Computed values

When cubic yttrium hydride oxide in F-43m is calculated with an estimate of Ce³⁺'s light (r2SCAN+U ΔSCF and a learned potential's force constants), the estimated Stokes shift of Ce³⁺ is 0.27 eV and the estimated width of each of Ce³⁺'s two emission bands at 300 K is 282 meV.
We ran an estimate of Ce³⁺'s light (r2SCAN+U ΔSCF and a learned potential's force constants) on ScGdRb2O4 in Pbcn and found that its estimated Stokes shift of Ce³⁺ is 0.29 eV and its estimated width of each of Ce³⁺'s two emission bands at 300 K is 234 meV.
We ran an estimate of Ce³⁺'s light (r2SCAN+U ΔSCF and a learned potential's force constants) on Lu8Ca3SrO16 in Pm and found that its estimated Stokes shift of Ce³⁺ is 0.37 eV and its estimated width of each of Ce³⁺'s two emission bands at 300 K is 242 meV.
When sodium yttrium diphosphate in P2_1 is calculated with an estimate of Ce³⁺'s light (r2SCAN+U ΔSCF and a learned potential's force constants), the estimated Stokes shift of Ce³⁺ is 0.25 eV and the estimated width of each of Ce³⁺'s two emission bands at 300 K is 203 meV.
We ran an estimate of Ce³⁺'s light (PBEsol ΔSCF and a learned potential's force constants) on Ca3PI3 in I4_132 and found that its estimated Stokes shift of Ce³⁺ is 0.32 eV and its estimated width of each of Ce³⁺'s two emission bands at 300 K is 220 meV.